Calculated properties

formula & space group & system & theory & remark & result & experiment \\
\hline
MgZnO2 & R-3m & - & DFT-PBEsol & - & lowest zone-centre optic mode frequency (negative when imaginary) 165.1 cm-1; in-plane (⊥ c) lattice thermal conductivity at 300 K 11.42 W m⁻¹ K⁻¹ & - \\
CdS & Cmc2$_{1}$, #36 & - & GLLB-SC & - & conduction-band effective mass 0.17 m0 & CdS (wurtzite, zincblende): electron mass 0.21 m_e (300 K) \\
AgPN$_{2}$ & I$\bar{4}$2d, #122 & - & HSEsol & - & average volume per atom 11 Å^3/atom & - \\
MgNb$_{2}$W$_{2}$O$_{12}$ & R3, #146 & - & DFT (r2SCAN) & - & ρ$_{calc}$ 6.01 g/cm3; energy above the lowest-energy combination of other phases 60 meV atom⁻¹; atomisation energy per atom 6.41 eV atom⁻¹ & - \\
KFe$_{3}$Nb$_{4}$O$_{12}$ & Im$\bar{3}$, #204 & - & r2SCAN+U & - & ρ$_{calc}$ 5.56 g/cm3; density of states at the Fermi energy 0.34 per eV per atom & - \\
WO2Cl2 & Pmn21 & - & DFT (r2SCAN) & - & formation energy from the elements -1.8 eV atom⁻¹ & WO2Cl2 (phase not stated): formation enthalpy -187.2 kcal/mol \\
LuCu$_{2}$Be$_{2}$ & I4/mmm, #139 & - & DFT-PBEsol & - & net magnetic moment μ 0.0 μB per atom & - \\
NaNCO & R3m, #160 & - & DFT-PBE & - & computed lowest direct band-gap energy E$_{dir}$ 4.618 eV & - \\
YMgPt$_{4}$B$_{4}$ & C2, #5 & - & DFT (r2SCAN) & - & G-modulus 53 GPa; E 143 GPa & - \\
In & Im$\bar{3}$m, #229 & - & DFT-PBEsol & - & average volume per atom 26 Å^3/atom & In (I4/mmm): volume 26.02 Å³/atom (diffraction) \\
ordered In$_{0.5}$Al$_{0.5}$P & P3m1, #156 & - & DFT (r2SCAN) & - & average volume per atom 23 Å^3/atom & - \\
ordered Ge$_{0.25}$Si$_{0.75}$ & P$\bar{4}$m2, #115 & -1.6% isotropic strain within the (001) plane & GFN1-xTB (tight binding) & - & elastic strain energy 4.656 meV atom⁻¹; mean in-plane stress σ$_{∥}$ (positive = tensile) -2.108 GPa & - \\
Hg$_{4}$AsI$_{5}$ & Cmce, #64 & - & hybrid DFT (HSE06) & - & computed E$_{g}$ 1.8 eV & - \\
half-Heusler HfNiSn & F-43m & +3.6% biaxial strain in the (001) plane & DFT-PBEsol & - & ρ$_{calc}$ 10.22 g/cm3; average nearest-neighbor distance 2.660 Å; minimum first-shell distance around Ni 2.660 Å; maximum first-shell bond length around nickel 2.660 Å; strain perpendicular to the (001) plane -1.892 % & unstrained HfNiSn (AgAsMg type, F-43m): density 10.5 g/cm³ (powder, X-ray density) \\
Mg$_{4}$Rh$_{2}$ZnSn & P4/mmm, #123 & - & r2SCAN+rVV10, from the optical spectrum & - & free-carrier plasma frequency ω$_{p}$ 5.42 eV & - \\
SrSn$_{2}$Br$_{2}$F$_{4}$ & I4/mmm, #139 & - & hybrid DFT (HSE06) & - & computed direct gap E$_{g}$^dir 3.41 eV & - \\
Cs$_{3}$AgO$_{2}$ & P4$_{2}$/mnm, #136 & - & DFT (r2SCAN) & - & ρ$_{calc}$ 5.12 g/cm3; energy above the lowest-energy combination of other phases 16 meV atom⁻¹; atomisation energy per atom 2.79 eV atom⁻¹ & - \\
KMnCl$_{3}$ & R$\bar{3}$c, #167 & - & r2SCAN+U & - & ρ$_{calc}$ 2.64 g/cm3 & KMnCl3 (tetragonal perovskite): density 2.67 g/cm³ (flotation in toluene) \\
B$_{4}$As$_{3}$N & P$\bar{4}$3m, #215 & - & PET-MAD-S 1.6 (machine-learned potential) & - & mixing energy relative to BN and BAs in the F$\bar{4}$3m structure 495.5 meV atom⁻¹ & - \\
RbYO$_{2}$ & R$\bar{3}$m, #166 & gap: G0W0 & the Bethe-Salpeter equation (on r2SCAN's bands) & - & BSE binding energy of the lowest singlet exciton 0.617 eV; energy of the first bright exciton relative to the lowest singlet exciton 0.000 meV; energy difference ΔE between the first non-dark singlet state and the lowest singlet state 0.000 meV; total oscillator strength f$_{tot}$ of the first bright exciton 1.09 per nm³; polarization-maximized oscillator strength of the lowest bright excitonic transition 1.6 per nm³; ΔE$_{ST}$ 95.5 meV & - \\
ordered Sb$_{2}$S$_{1.5}$Te$_{1.5}$ & Cm, #8 & atomically thin sheet, 2 monolayers & MACE-MPA-0+D3(BJ) (machine-learned potential) & - & cleavage energy 0.4 J m⁻² & - \\
GeCSi6 & Cm & (010) surface, 9.3 Å film & DFT-PBEsol & doubtful: it includes the strain energy of another functional's geometry & surface formation energy 1.3 J m⁻² & - \\
ordered Na$_{0.5}$Li$_{0.5}$VO$_{3}$ & C2/c, #15 & - & Boltzmann equation in r2SCAN & - & average lattice thermal conductivity at 300 K (r2SCAN) 2.56 W m⁻¹ K⁻¹ & - \\
CrVSe$_{2}$Cl$_{2}$ & Pmm2, #25 & - & r2SCAN+rVV10 & the magnetic order is undecided & net magnetic moment μ 0.8 μB per atom & - \\
Ti$_{2}$ReO$_{6}$ & P4$_{2}$/mnm, #136 & - & DFT (r2SCAN) & - & current spin polarization P (maximized over direction) 0.0 %; maximum altermagnetic splitting ΔE$_{max}$ 0.00 eV; mean altermagnetic band splitting 0.000 eV; E(lowest non-altermagnetic order) − E(lowest altermagnetic order) -10.0 meV per magnetic atom & - \\
YInN$_{2}$ & P4/nmm, #129 & uniaxially strained by +1.6% along [110] & vdW-DF-C09 & - & computed lowest direct band-gap energy E$_{dir}$ 0.695 eV & - \\
Os$_{3}$O$_{3}$Br$_{4}$Cl$_{2}$ & Immm, #71 & - & optB86b-vdW & - & site magnetic moment (max.) 0.22 μ_B; saturation magnetization 0.00 T; energy advantage of parallel spin alignment over the best alternative arrangement -10 meV per magnetic atom & - \\
CaSb$_{2}$Te$_{4}$ & R$\bar{3}$m, #166 & - & r2SCAN+rVV10 & - & static dielectric constant ε$_{0}$ 52 & - \\
EuTiNb$_{2}$N$_{4}$ & P$\bar{3}$m1, #164 & - & DFT (r2SCAN) & - & net magnetic moment μ 0.9 μB per atom & - \\
CaPd2Sn & Fm-3m & - & DFT (r2SCAN) & - & net magnetic moment μ 0.0 μB per atom & - \\
Li3CoH6 & P21/c & - & DFT-PBE & - & average volume per atom 7 Å^3/atom & - \\
C15 ThRu$_{2}$ & - & without spin polarization & r2SCAN+rVV10 & - & bulk modulus 190 GPa & - \\